First-principles data

CuCl(110)/Bi4Ge3O12(110) junction | r2SCAN+rVV10 with HSE06 band edges | barrier height for holes going from the film to the substrate: 1.57 eV | barrier height for electrons going from the substrate to the film: -0.650 eV
ZnInGaTe4 [I-4] | r2SCAN | bulk modulus B_0: 32 GPa
Ru2PtGa3 [Cmmm] | r2SCAN | absorption cross section per unit volume of a small sphere in water from 400 to 700 nm: 14 μm²/μm³ | absorption cross section per unit volume of a small sphere in water from 700 to 1350 nm: 7.4 μm²/μm³
Ba2Mg2CuP3 [P63/mmc] | r2SCAN (remark: without LO-TO splitting) | highest phonon wavenumber at q = 0 (without LO–TO splitting): 369 cm⁻¹
ScOBr [Imma] | rVV10 | minimum optical phonon frequency ω_min at the Γ point (imaginary modes negative): 42.27 cm⁻¹
LiCo(PO4)F [P-1] | r2SCAN+U | formation enthalpy: -2.24 eV atom⁻¹
BaAg6Sn2 [P4/mmm], (102) surface | r2SCAN+rVV10 | surface energy: 0.92 J m⁻²
half-Heusler ThNiSn(111) surface, Th-terminated, with Ni beneath, from the bulk band edges | HSE06 | CBM depth below vacuum: 2.26 eV
MoZn7 [Fm-3m] | r2SCAN, from the optical spectrum | free-carrier plasma frequency ω_p: 4.39 eV
C7H6MnN4O2 [P21/c] | r2SCAN+rVV10 | electron density-of-states effective mass: 3.5 mₑ | conduction-band effective DOS at 300 K: 1.6e+20 cm⁻³ | gap to the next-higher conduction band in the same spin channel: 0.06 eV | hole mass: 3.3 mₑ | hole density-of-states effective mass: 4.4 mₑ | valence-band effective DOS at 300 K: 2.3e+20 cm⁻³
α-FeP4 [P21/c] | BEEF-vdW | calculated smallest direct band-gap energy E_g,dir: 0.97 eV; vs observed: band gap 0.32 eV (monoclinic, 300 K, thermal gap, twice the resistivity activation energy, resistivity vs temperature)
rutile MgF2 | a hybrid's calculation of manganese's light (HSE06 ΔSCF on r2SCAN+U's structure, scaled to measurement) | E_em(Mn²⁺): 2.124 eV
La6Al2O [Fm-3m], uniaxial [110] strain of +1.5% | HSE06 | calculated E_g: 0.00 eV
Mg2CdS3 [Cmc21] | HSE06 | calculated E_g: 3.69 eV
CsLiHfSe3 [P21/m] | r2SCAN+rVV10 | b-axis electron effective mass: 0.28 mₑ | m_e*[100]: 2.6 mₑ
ScHf3Pt4 [Pm] | r2SCAN | elastic stiffness C46: 1.9 GPa
Li2RaGeSe4 [I-42m], (001) plane strained biaxially by +1.6%, remaining dimensions unchanged | PET-MAD-S 1.6 (machine-learned potential) | strain energy: 3.575 meV per atom | average of the two in-plane principal stresses (tension taken as positive): 1.255 GPa
Cd2MgSeTe2 [Cm] | r2SCAN | mean distance d_avg of the 4 nearest atoms from the Mg site: 2.735 Å
Cs3RbK2Au3Cl3 [Cm] | PBEsol | formation enthalpy: -1.03 eV atom⁻¹
Tm2S3 [P-62m] | GW (G0W0 from r2SCAN) (remark: 4f levels left out) | calculated E_g: 2.27 eV; vs observed: Tm2S3 (cubic): band gap 2.43 eV
PdCu12Au3 [P4/mmm] | r2SCAN | R(450 nm): 56 % | R(550 nm): 65 % | R(633 nm): 70 % | R(650 nm): 72 %
YPd2Al2 [I4/mmm] | r2SCAN | absorptive part of the interband relative permittivity at 0.5 eV: 78 | absorptive part of the interband relative permittivity at 0.75 eV: 47 | absorptive part of the interband relative permittivity at 1 eV: 32 | absorptive part of the interband relative permittivity at 1.25 eV: 25 | absorptive part of the interband relative permittivity at 1.5 eV: 16 | absorptive part of the interband relative permittivity at 2 eV: 6.6
Cs2CdSnTeSe3 [Cmm2] | PBEsol | formation enthalpy: -0.78 eV atom⁻¹
Hf3TiN [Pm-3m] | r2SCAN | real part of the relative permittivity at 633 nm: -2.0 | absorptive part ε_2 of the complex permittivity for 633 nm light: 14
LaNpF6 [Imm2] | r2SCAN shifted to the HSE06 gap | refractive index in the long-wavelength limit: 1.65 | ε_∞: 2.72 | real part of the complex refractive index at 589 nm: 1.66 | long-wavelength Δn: 0.010 | refractive-index anisotropy at 589 nm: 0.011 | V_d: 67
SeS [C2] | r2SCAN+rVV10 | percent expansion of the a axis for 1% volume expansion: 0.33 | percent change in lattice parameter b per 1% change in volume: 0.47 | Δc/c (%) per 1% ΔV/V: 0.20
RbNa2I3 [Immm] | r2SCAN+rVV10 | Bader volume averaged over Rb sites: 31.3 Å^3 | Bader volume averaged over Na sites: 10.7 Å^3 | Bader volume averaged over I sites: 59.5 Å^3
Mg15Bi [P-6m2] | r2SCAN | R(450 nm): 87 % | R(550 nm): 86 % | R(633 nm): 86 % | R(650 nm): 86 %
AgAlTe2(110)/As2Te3(201) junction | r2SCAN+rVV10 with HSE06 band edges | barrier height for holes going from the film to the substrate: 0.05 eV | barrier height for electrons going from the substrate to the film: 1.34 eV
4H-SiC, oxygen at an interstitial site (O_{i}), growth conditions giving the lowest defect formation energy | r2SCAN with HSE06 band edges (remark: further charges may be stable) | defect formation energy at the valence band maximum (q = 0): 5.38 eV | defect formation energy at the valence band maximum (q = -1): 8.83 eV | defect formation energy at the valence band maximum (q = -2): 10.35 eV
SrV3O7 [Pnma] | r2SCAN+U (remark: without LO-TO splitting) | highest phonon wavenumber at q = 0 (without LO–TO splitting): 1059 cm⁻¹
CoPd3 [P4/mmm], -2% isotropic strain within the (001) plane | r2SCAN | minimum optical phonon frequency ω_min at the Γ point (imaginary modes negative): 96.73 cm⁻¹